Simulation summary

lead chloride (P2_1/m) | LAK | volume 30.7 Å³/atom; vs expt.: PbCl2 (Pnma): volume 25.91 Å³/atom (diffraction)
Sc3Ni2Ag (P4/mmm), +2.4% biaxial strain in the (100) plane, other dimensions held | PET-OMAD-S (machine-learned potential) | energy relative to the unstrained cell 12.54 meV/atom | mean in-plane stress, positive in tension 4.827 GPa
CdPb2I6 (P-31m), at 300 K | r2SCAN+rVV10 | frequency below which heat is carried (50%) 18 cm-1 | frequency below which heat is carried (90%) 42 cm-1
La3Ru2Cu4 (C2/m) | r2SCAN | states at the Fermi level per eV per atom of its element (La 5d) 0.51 | states at the Fermi level per eV per atom of its element (La 4f) 0.052 | states at the Fermi level per eV per atom of its element (Ru 4d) 0.81 | states at the Fermi level per eV per atom of its element (Cu 3d) 0.17
AuPdO2 (P6_3/mmc), neutral Pd vacancy (V_{Pd}), 32-atom cell, from the pure elements | rVV10 | defect formation energy 0.86 eV
Au5Pd6Nb (Cmmm) | r2SCAN | mean Bader charge (Nb) 1.62 e | mean Bader charge (Pd) -0.09 e | mean Bader charge (Au) -0.21 e
Pt3PrB (P4mm) | r2SCAN | states at the Fermi level 0.12 per eV per atom
RhNiCo4 (P-1) | r2SCAN | volume 11.4 Å³/atom